Q: What does DD-r²SCANH with spin-orbit coupling give for CaGa2GeO6 in No. 14?
A: The computed bandgap energy is 5.98 eV.

Q: What does SCAN give for NbIr2Al intermetallic in No. 123?
A: The computed bandgap energy is 0.00 eV.

As measured, unstrained LiInSe2 (Pna21) has a band gap of 2.85 eV.
Q: What does HSE06@PBE give for orthorhombic LiInSe2 (biaxially strained by -1% in the (010) plane)?
A: The computed bandgap energy is 2.56 eV.

Q: What does PBE give for bismuth gallium oxide (BiGaO3) in No. 167?
A: The computed bandgap energy is 2.44 eV.

Q: What does optB88-vdW give for hafnium titanium carbide (HfTiC2) in No. 123?
A: The computed bandgap energy is 0.00 eV.

In the lab, ZrO2 (phase not stated) shows a band gap of 5.8 eV (gate oxide).
Q: What does LDA give for polar orthorhombic ZrO2 (uniaxial strain ∥ [010]: -3%)?
A: The computed bandgap energy is 3.64 eV.

Task: estimate the r2SCAN result for Pd2TlIn intermetallic in No. 225.
Answer: computed bandgap energy 0.00 eV

Q: What does HSE06 give for indium gallium chloride (InGaCl6) in No. 149?
A: The computed bandgap energy is 5.07 eV.

Q: What does HSE06 give for KBa2NPo in No. 63?
A: The computed bandgap energy is 1.56 eV.

Q: What does PBEsol give for a (11-20)-oriented surface of gallium aluminum nitride (GaAlN2) in No. 156 (9.4 Å thick layer)?
A: The computed bandgap energy is 2.33 eV.

In the lab, BaSe (Fm-3m) shows a band gap of 3.58 eV.
Q: What does GW (G0W0@LDA) give for rocksalt BaSe in No. 225?
A: The computed bandgap energy is 2.86 eV.

Q: What does PBE give for GeSi2O6 in No. 21?
A: The computed bandgap energy is 4.31 eV.

Q: What does r²SCAN+U give for Li3Ni2TaO6 in Fddd?
A: The computed bandgap energy is 4.03 eV.

Q: What does DD-r²SCANH with spin-orbit coupling give for sodium lithium cadmium oxide (NaLiCdO2) in No. 156?
A: The computed bandgap energy is 3.50 eV.

Task: estimate the HSE06 result for silver vanadium telluride (Ag3VTe4) in No. 215.
Answer: computed bandgap energy 1.27 eV

When bulk NaNbO3 (orthorhombic perovskite, Pbcm) is measured, the band gap is 3.45 eV.
Q: What does PBE0@PBE give for rhombohedral NaNbO3 (11-20) in No. 161 (5.5 Å thick layer)?
A: The computed bandgap energy is 5.90 eV.

Q: What does HSE06 give for Lu2GaAlO6 in P31m?
A: The computed bandgap energy is 4.89 eV.

Q: What does PBE give for potassium magnesium iron hydride (KMgFeH7) in No. 67?
A: The computed bandgap energy is 1.93 eV.

When Ag2F (P-3m1) is measured, the band gap is 0 eV (a metal, no gap).
Task: estimate the r²SCAN+rVV10 result for silver subfluoride (Ag2F).
Answer: computed bandgap energy 0.00 eV

Q: What does HSE06 give for actinium copper sulfide (AcCuS2) in No. 14?
A: The computed bandgap energy is 2.24 eV.

Task: estimate the GW (G0W0@PBE) result for InAlSb2 in P3m1.
Answer: computed bandgap energy 1.05 eV

Measurements on SrZnO2 (Pnma) find a band gap of 3.95 eV (nanostructure, optical absorption edge).
Q: What does HSE06 give for SrZnO2 in Cmcm?
A: The computed bandgap energy is 2.66 eV.

Task: estimate the PBE result for rhombohedral KNbO3 in No. 160 (-2.25% biaxial (0001) strain at constant perpendicular cell length).
Answer: computed bandgap energy 1.89 eV

Q: What does r2SCAN give for KInSn2 intermetallic in No. 19?
A: The computed bandgap energy is 0.52 eV.